r²SCAN run on orthorhombic AgSO4 (space group Pnma) finished: mean Bader charge on silver atoms = 1.18 e, mean Bader charge on sulfur atoms = 4.05 e, mean Bader charge on oxygen atoms = -1.31 e
r²SCAN run on monoclinic Y3Ru2Ge4 (space group C2/m) finished: free-carrier plasma energy without interband screening = 2.86 eV, lowest bare plasma energy over all polarisations = 2.01 eV, ħω of the lowest plasmon = 16.49 eV, solar absorptance of an opaque sample = 48 %, luminous transmittance T_lum for a 10 nm thin film = 29 %, width of the hyperbolic region = 0.00 eV
r²SCAN run on LaCoO3 (space group R-3c) finished: computed band-gap energy = 0.5 eV [observed: band gap 0.8 eV (perovskite, approximate value)]
r²SCAN run on orthorhombic PdCu2Ag (space group Cmmm) finished: free-carrier plasma energy without interband screening = 6.91 eV, lowest bare plasma energy over all polarisations = 6.50 eV, plasmonic quality factor −ε_1/ε_2 at 633 nm = 0.76, solar absorptance of an opaque sample = 31 %, luminous transmittance T_lum for a 10 nm thin film = 30 %, width of the hyperbolic region = 0.00 eV
r²SCAN run on tetragonal HoBi2O4Cl (space group P4/mmm) finished: ε_inf = 5.07, phonon contribution to the static permittivity = 18.7, index of refraction = 2.25, refractive index anisotropy (Δn) = 0.143, R (below E_g) = 0.148, electronic polarizability α_e = 18.3 Å³ per formula unit
PBE+D3 run on titanite-type CaSi2O5 (space group C2/c) finished: volume = 10 Å^3/atom [observed: volume 10.00 Å³/atom (diffraction)]
HSE run on orthorhombic TiSiO4 (space group Cmmm) finished: computed minimum direct energy gap = 2.67 eV
AM05 run on monoclinic V2Re2Mo3 (space group C2/m) finished: computed band-gap energy = 0.0 eV
r²SCAN run on Cs6Au4H (space group P4/mnc) finished: maximum ρλ over the transport axes = 109 ×10⁻¹⁶ Ω m²
r²SCAN run on Ce2CoTiS5 (space group Cmc21) finished: electron density-of-states effective mass = 3.5 m_0, electron effective density of states (Nc) at 300 K = 1.6e+20 cm⁻³, energy separation to the next conduction band of the same spin = 0.00 eV, exchange splitting between the conduction band minima of the two spin channels = 0.17 eV, m_h = 1.5 m_0, valence band DOS mass = 1.1 m_0
GGA-PBEsol run on monoclinic Rb2HOBr (space group P21/m), uniaxial strain ∥ [001]: -0.5% finished: wavenumber of the lowest-lying optical phonon at the Brillouin zone centre (negative if imaginary) = 33.87 cm⁻¹, mean clamped-ion dielectric constant = 2.610, polarization-averaged long-wavelength refractive index = 1.616
GGA-PBEsol run on Sc3InN4 (space group Pm-3m), -1% uniaxial strain along [111] finished: volume = 11 Å^3/atom
HSE run on a-Ti33.33O66.67 (at.%), F_{i} center (remark: this method missed its lab check; a learned potential made the glass; only 3 of 6 sites gave a value) finished: spread (1σ) across sites of the vertical defect level above E_v for charge 0 to -1 = 0.22 eV
r²SCAN run on hexagonal Y5Sc (space group P-62m) finished: Y 4d contribution to N(E_F) in states per eV per Y atom = 0.67, Sc 3d contribution to N(E_F) in states per eV per Sc atom = 0.76
r²SCAN+U run on Co2TeO3 (space group C2/c) finished: elastic tensor component C46 = -12.3 GPa
r²SCAN run on YScB4 (space group Immm) finished: Y 4d contribution to N(E_F) in states per eV per Y atom = 0.50, Sc 3d contribution to N(E_F) in states per eV per Sc atom = 0.65, B 2p contribution to N(E_F) in states per eV per B atom = 0.13
r²SCAN+rVV10 run on triclinic C16H10AgF6N4O2Sb (space group P-1) finished: hole effective mass at 8° from the b axis = 32 m_0
r²SCAN+rVV10 run on monoclinic C14H9BrN2 (space group P21) finished: first-neighbor distance r(C–H) = 1.08 Å, first-neighbor distance r(C–N) = 1.31 Å, NN C–C separation = 1.37 Å, first-neighbor distance r(C–Br) = 1.90 Å
r²SCAN run on orthorhombic Zn2AlO2N (space group Cmc21) finished: bulk modulus = 169 GPa
r²SCAN run on tetragonal Ac2CuO4 (space group I4/mmm) finished: magnetic moment = 0.0 μ_B/atom
HSE run on trigonal Rb3MgNi2F9 (space group P-3m1) finished: computed band-gap energy = 6.4 eV
r²SCAN run on triclinic Fe2Co13 (space group P-1) finished: elastic tensor component C11 = 368 GPa, elastic tensor component C12 = 128 GPa, elastic tensor component C13 = 133 GPa, elastic tensor component C22 = 324 GPa, elastic tensor component C23 = 170 GPa, elastic tensor component C33 = 297 GPa
r²SCAN run on rhombohedral MgCuAu4Zn2 (space group R-3m) finished: D(E_F) with spin-orbit interaction = 0.26 per eV per atom
r²SCAN with HSE06 band edges run on tetragonal AgZnVO4 (space group I-4), Li_{Zn} center, chemical potentials set by the host's decomposition products (remark: further charges may be stable) finished: defect formation energy E^f for a mid-gap Fermi level = 0.49 eV